crystal & symmetry & theory & result & expt. \\
\hline
EuAu & Pm-3m & PBE & theoretical density 11.07 g/cc; formation energy with respect to competing phases 28 meV atom⁻¹; energy of cohesion 3.30 eV per atom; DOS(E$_{F}$) 1.06 per eV per atom & - \\
monoclinic RbCuBr$_{4}$ & C2/c & r2SCAN+rVV10 & net magnetization 0.00 μB/atom & - \\
tetragonal PbWO$_{4}$ & - & HSE06 & E$_{form}$ -1.89 eV per atom & formation enthalpy = -1121 kJ/mol, or -1.937 eV/atom (298 K, Kubaschewski's thermochemical tables) \\
trigonal Cs$_{3}$SeS$_{2}$ & P31m & r2SCAN+rVV10 & net magnetization 0.00 μB/atom & - \\
tetragonal AsGaN$_{2}$ & P$\bar{4}$m2 & PBEsol & volume per atom 12.9 Å³/atom & - \\
triclinic KMg(CO$_{3}$)(HCO$_{3}$) & P1 & PBE0 & volume per atom 13.2 Å³/atom & - \\
LiNiAl2 & Fm-3m & PBE & length of lattice vector a 5.888 Å; theoretical density 3.892 g/cc; mean nearest-neighbour (NN) spacing 2.549 Å; minimum first-shell coordination distance d$_{min}$ of Ni 2.549 Å; longest Ni–X distance (X = first-shell neighbor) 2.549 Å & - \\
tetragonal Y$_{2}$PdAg$_{2}$ & I4/mmm & PBEsol & fully quasi-harmonic average linear thermal expansivity at 300 K using the PBEsol functional 16.0 ppm/K; magnitude ratio of negative to positive mode contributions to the CTE at 300 K (PBEsol) 3 %; mean linear CTE mismatch vs 21 × 10⁻⁶/K at 300 K (PBEsol) 6.6 ppm/K & - \\
K2NaAlO3 & C2/m & r2SCAN+U, at the ground state's structure & estimated energy gap from the Eu²⁺ 5d level to the bottom of the conduction band 0.15 eV & - \\
Y2Ir2In & Immm & r2SCAN & net magnetization 0.00 μB/atom & - \\
triclinic La$_{4}$CuMn$_{3}$O$_{12}$ & P$\bar{1}$ & r2SCAN & E$_{form}$ -2.87 eV per atom & - \\
tetragonal RaBaFeWO$_{6}$ & I$\bar{4}$m2 & r2SCAN+U & theoretical density 8.32 g/cc; formation energy with respect to competing phases 2 meV atom⁻¹ & - \\